DFT results

When CdRu2P (space group #63) is calculated with MACE-MPA-0 (machine-learned potential) (remark: doubtful: it relaxed to a cell whose proportions differ from the given one's by over 8%), the Voigt–Reuss–Hill shear modulus is 48.21 GPa, the polycrystalline Young's modulus (Hill) is 129.5 GPa, the isotropic Poisson ratio (VRH) is 0.344, the speed of sound (longitudinal, polycrystalline) is 4.659 km s⁻¹, the transverse wave speed cT in a polycrystalline solid is 2.274 km s⁻¹ and the Debye temperature from elastic wave velocities is 305.8 K. When europium titanium oxide (space group #221) is calculated with vdW-DF-cx, the rigidity modulus μ of the isotropic aggregate is 108 GPa, the isotropic Young's modulus is 273 GPa, the isotropic Poisson's ratio is 0.260, the C11 is 361 GPa, the C12 is 104 GPa and the C13 is 104 GPa. When it is measured, the Young's modulus is 280 GPa (from the resonant ultrasound elastic moduli of Li et al.), the C11 is 307.2 GPa (cubic perovskite, single crystal, 288 K, resonant ultrasound spectroscopy) and the C12 is 107.1 GPa (at 288 K, by resonant ultrasound spectroscopy, on a single crystal). We ran TDDFT on the F centre (PBE0, in an embedded cluster) on Li2S (space group P42/mnm) and found that its mean F-band absorption energy E_abs from time-dependent DFT is 2.80 eV, its TDDFT transition energy of the lowest F-center sub-band is 2.57 eV and its F-center band splitting (TDDFT) is 0.65 eV. We ran DFT-r2SCAN on Nb4Ga3 (space group #191) (uniaxially strained by +0.5% along [1-100]) and found that its mean atomic volume is 16 Å3/atom. We ran DFT-r2SCAN on HfSnO4 (space group #119) and found that its ΔHf is -2.8 eV per atom. We ran DFT-r2SCAN on the 121Sb Mössbauer spectrum of PdSbS (space group Pca21) and found that its δ(Sb) relative to InSb is -2.03 mm/s, its Sb quadrupole coupling constant is -8.94 mm/s, its antimony electric field gradient (Vzz) is 20.4 ×10²¹ V/m² and its EFG asymmetry (Sb) is 0.14. We ran DFT-r2SCAN on Mg3AuZn2 (space group #65) and found that its DOS(EF) is 0.29 per eV per atom. We ran DFT-r2SCAN on Ti2FeNi (space group #123) and found that its free-carrier plasma frequency is 5.20 eV, its root-mean-square Fermi velocity is 4.02 ×10⁵ m/s, its ρ0λ product is 7.84 ×10⁻¹⁶ Ω m², its minimum plasma energy ħω_p is 5.13 eV, its highest plasma frequency ωp in any direction is 5.23 eV and its ρ0λ along the best axis is 7.60 ×10⁻¹⁶ Ω m². We ran DFT-r2SCAN on CdTcO4 (space group #15) and found that its spacing between the uppermost valence band and the next one of like spin is 2.44 eV. When CuCdAlS3 (space group #8) (at 600 kelvin) is calculated with DFT-r2SCAN, the cutoff frequency for 50% of the phonon heat transport in 100 nm grains is 43 cm^-1 and the cutoff frequency for 90% of the phonon heat transport in 100 nm grains is 166 cm^-1. When Zn2SnSb2 (space group #108) is calculated with r2SCAN+rVV10, the R(450 nm) is 63 %, the R(550 nm) is 56 %, the R(633 nm) is 57 % and the R(650 nm) is 58 %. We ran RPA+ on r2SCAN's orbitals on Ti interstitial migration in zircon-type hafnium(IV) silicate (charge state +4) (remark: r2SCAN's barrier changed by +0.55 eV from the smaller supercell to the larger, so it may not be converged in the cell's size; this method missed its lab check) and found that its migration energy Em parallel to [0 0 1] is 1.27 eV.